Simulation summary

Mo$_{5}$B$_{2}$P (space group I4/mcm)
functional: r2SCAN meta-GGA
cell volume per atom: 12 Å3/atom

Sc$_{4}$PSeS$_{2}$ (space group P2/m), +1% biaxial strain in the (100) plane
functional: DFT (PBEsol)
cell volume per atom: 18 Å3/atom

Pb$_{3}$Pt$_{2}$Sn$_{5}$O$_{20}$ (space group Cmmm)
functional: HSEsol
cell volume per atom: 12 Å3/atom

CaFeIn$_{3}$O$_{4}$ (space group R$\bar{3}$m)
functional: r2SCAN meta-GGA
cell volume per atom: 17 Å3/atom

YMg$_{1-x}$Zn$_{x}$ (x = 0.5) (space group Pm$\bar{3}$m), randomly substituted solid solution
functional: r2SCAN meta-GGA
cell volume per atom: 25 Å3/atom

IrV2O6 (space group C2/m)
functional: r2SCAN meta-GGA
cell volume per atom: 10 Å3/atom

3R graphite (C)
functional: DFT-LDA
cell volume per atom: 9 Å3/atom
experiment: volume = 8.74 Å³/atom (diffraction)

SnSi2 (space group Pm)
functional: r2SCAN meta-GGA
cell volume per atom: 25 Å3/atom

Mo$_{3}$Sn$_{2}$S$_{3}$Se$_{7}$ (space group P3m1)
functional: r2SCAN+rVV10
cell volume per atom: 22 Å3/atom

C13H8I2O (space group Ccc2)
functional: r2SCAN+rVV10
cell volume per atom: 12 Å3/atom
experiment: volume = 13.20 Å³/atom (295 K, diffraction)

Ca$_{2}$NiFeN$_{2}$ (space group Pmmm)
functional: r2SCAN meta-GGA
cell volume per atom: 15 Å3/atom

NbRu4Ga3 (space group Im-3m)
functional: r2SCAN meta-GGA
cell volume per atom: 14 Å3/atom

Sr$_{2}$CaSbCl$_{3}$ (space group P4/mmm)
functional: PBEsol+D3
cell volume per atom: 32 Å3/atom

La$_{5}$B$_{2}$N$_{6}$ (space group C2/m)
functional: r2SCAN+rVV10
cell volume per atom: 15 Å3/atom
experiment: volume = 15.60 Å³/atom (diffraction)

ordered Ge$_{2.5}$Si$_{1.5}$C$_{3}$ (space group Cm)
functional: r2SCAN meta-GGA
cell volume per atom: 13 Å3/atom

CsBe$_{4}$P$_{3}$ (space group P4/mmm), at 16 GPa
functional: DFT (PBEsol)
cell volume per atom: 14 Å3/atom

LiOsO3 (space group R-3c)
functional: r2SCAN meta-GGA
cell volume per atom: 10 Å3/atom

SrCuO2 (space group Cmcm)
functional: r2SCAN meta-GGA
cell volume per atom: 14 Å3/atom

SnBi2Se2Te2 (space group R3m)
functional: r2SCAN+rVV10
cell volume per atom: 31 Å3/atom

MgNi6As4 (space group P-6m2)
functional: r2SCAN meta-GGA
cell volume per atom: 13 Å3/atom

K$_{3}$CdB$_{5}$O$_{10}$ (space group P2$_{1}$/c)
functional: r2SCAN+D3
cell volume per atom: 13 Å3/atom
experiment: volume = 13.75 Å³/atom (296 K, diffraction)

Fe3GaPb2 (space group P6/mmm)
functional: DFT (PBEsol)
cell volume per atom: 17 Å3/atom

Mg3RhGa2 (space group Immm), +2% uniaxial strain along [100]
functional: HSEsol
remark: doubtful: it relaxed to a cell whose proportions differ from the given one's by over 8%
cell volume per atom: 18 Å3/atom

ZrV$_{2}$Al$_{4}$ (space group I4/mmm)
functional: r2SCAN meta-GGA
cell volume per atom: 16 Å3/atom